crystal	symmetry	case	measured	method	remark	formation energy from the elements [eV/atom]
AlGa2Ni2	P-3m1	-	-	DFT (r2SCAN)	-	-0.51
Mg2Ir3Sn	R-3m	-	-	DFT (r2SCAN)	-	-0.19
Mg6TeS4Se	Cm	-	-	AM05	doubtful: it includes the strain energy of another functional's geometry	-1.22
ordered Cs0.5Li0.5NH2	P6222	-	-	DFT (r2SCAN)	-	-0.51
Al7Ba4Ge16	P-43n	-	-	DFT (r2SCAN)	-	-0.36
GaNi2Mn	P4/mmm	-	GaNi2Mn (Fm-3m): formation enthalpy -119 kJ/mol (by high-temperature direct reaction calorimetry)	DFT (r2SCAN)	-	-0.37
K4HCl2F	P2/m	-	-	r2SCAN+rVV10	-	-1.93
ZnGaCr4Se8	F-43m	-	-	DFT (r2SCAN)	-	-0.81
Nb1.25Mo0.75O5	C2/c	random alloy	-	DFT (r2SCAN)	-	-2.56
Mo4Nb5Hf	P4/mmm	-	-	DFT (r2SCAN)	-	-0.08
NiZnLa2S6	P4/mnc	-	-	r2SCAN+rVV10	-	-1.37
AlAuS2	Cmme	-	-	r2SCAN+rVV10	-	-0.71
HfMgAs2	R3m	-	-	DFT (r2SCAN)	-	-0.87
Au3CuY2Mg2	I4mm	-	-	TM	-	-0.48
Ag6ZnGa2	C2/m	-	-	DFT (r2SCAN)	-	0.02
PdNi3Cr3	Cmcm	-	-	DFT (r2SCAN)	-	-0.01